{"compound": "ordered InP0.75As0.25", "space_group": "P3m1", "system": "+0.8% uniaxial strain along [0001]", "method": "PET-MAD-S 1.6 (machine-learned potential)", "wavenumber of the lowest-lying optical phonon at the Brillouin zone centre (negative if imaginary) [cm⁻¹]": 41.70}
{"compound": "C8H7Br3N2O3", "space_group": "P-1", "method": "r²SCAN+rVV10", "energy separation ΔE to the next valence band [eV]": 0.25}
{"compound": "alpha-copper thiocyanate", "experiment": "volume = 16.53 Å³/atom (diffraction)", "method": "MS2", "cell volume per atom [Å^3/atom]": 16.2}
{"compound": "Na2SnGeBr6", "space_group": "R3", "method": "r²SCAN+rVV10", "avg. Bader vol. (Na) [Å3]": 9.6, "avg. Bader vol. (Sn) [Å3]": 25.7, "avg. Bader vol. (Ge) [Å3]": 20.0, "avg. Bader vol. (Br) [Å3]": 41.1}
{"compound": "CsK2", "space_group": "P63/mmc", "method": "r2SCAN meta-GGA", "avg. Bader vol. (Cs) [Å3]": 76.4, "avg. Bader vol. (K) [Å3]": 92.2}
{"compound": "NaTbSe2", "space_group": "R-3m", "system": "at 600 K", "method": "r²SCAN+rVV10", "median group velocity v_g of the heat carriers in the most thermally resistive direction [km/s]": 1.2, "median lifetime of heat-carrying phonons along the direction of lowest thermal conductivity [ps]": 5.9}
{"compound": "Na2MgNb4O8", "space_group": "P2/c", "method": "HSE06 hybrid DFT", "cell volume per atom [Å^3/atom]": 10.9}
{"compound": "CoReO4", "space_group": "Cmmm", "method": "r²SCAN+U", "cell volume per atom [Å^3/atom]": 10.8}